First-principles data

## Ca2Ir4ZnGe3 in P-4m2, #115
r2SCAN meta-GGA results
average volume per atom: 18 A^3/atom

## MnFeCo4Ga2 in R-3m, #166, R-3m ordering, 50% unlike pairs
MACE-MPA-0 (machine-learned potential) results
average volume per atom: 12 A^3/atom

## Y3AsOS2 in C2/m, #12
MACE-MPA-0 (machine-learned potential) results
average volume per atom: 22 A^3/atom

## Sc4Zr2Pd5Pt in C2/m, #12
DFT (PBEsol) results
average volume per atom: 18 A^3/atom

## Rb5CuO2Te in P4/mmm, #123
mBEEF results
average volume per atom: 34 A^3/atom

## Mg4AgAl3 in P4/mmm
PET-MAD-S 1.6 (machine-learned potential) results
average volume per atom: 19 A^3/atom

## CsRbAg6Te4 in C2/m, #12
HSE06 hybrid DFT results
average volume per atom: 40 A^3/atom

## Zr3TeSe2 in P-6m2, #187
r2SCAN meta-GGA results
average volume per atom: 21 A^3/atom

## Cu3Ti-type Cu3Sn
r2SCAN meta-GGA results
average volume per atom: 14 A^3/atom
experimental value: volume 14.05 Å³/atom (diffraction)

## NaCaVF6 in P42nm, #102
r2SCAN+U results
average volume per atom: 14 A^3/atom

## RbCdAsF6 in P312, #149
r2SCAN meta-GGA results
average volume per atom: 19 A^3/atom

## Ga4SbAs3 in Cm
r2SCAN meta-GGA results
average volume per atom: 24 A^3/atom

## LiZr2N2Cl2 in R-3m, #166
rev-vdW-DF2 results
average volume per atom: 16 A^3/atom

## Fe13Co2 in C2/m, #12
r2SCAN meta-GGA results
average volume per atom: 12 A^3/atom

## As2S3 in P-1, +1.5% uniaxial strain along [010]
HSE06+D3 results
average volume per atom: 26 A^3/atom
experimental value: unstrained As2S3 (P-1): volume 24.42 Å³/atom (diffraction)

## YZr2Te3 in Imm2
r2SCAN+rVV10 results
average volume per atom: 26 A^3/atom

## KYHfTiO6 in F-43m, #216, at a pressure of 4 GPa
MS1 results
average volume per atom: 12 A^3/atom

## Ra2SrSe3 in P-3m1, #164
r2SCAN+rVV10 results
average volume per atom: 36 A^3/atom

## Sr3Zn8 in Immm, #71
r2SCAN meta-GGA results
average volume per atom: 23 A^3/atom

## MgPd6Te2 in P-62m, #189
r2SCAN meta-GGA results
average volume per atom: 17 A^3/atom

## Al2Se3 in Pna21, #33, uniaxial [100] strain of -0.8%
PET-OMAD-S+D3(BJ) (machine-learned potential) results
average volume per atom: 21 A^3/atom
experimental value: unstrained Al2Se3 (Cc): volume 24.63 Å³/atom (diffraction)

## CoCuAl2 in Fm-3m, #225
r2SCAN meta-GGA results
average volume per atom: 12 A^3/atom

## clinoenstatite-type MgGeO3
r2SCAN meta-GGA results
average volume per atom: 11 A^3/atom
experimental value: volume 10.88 Å³/atom (293 K, diffraction)

## Li2Al(CO3)(PO4) in P21/m, #11
r2SCAN meta-GGA results
average volume per atom: 10 A^3/atom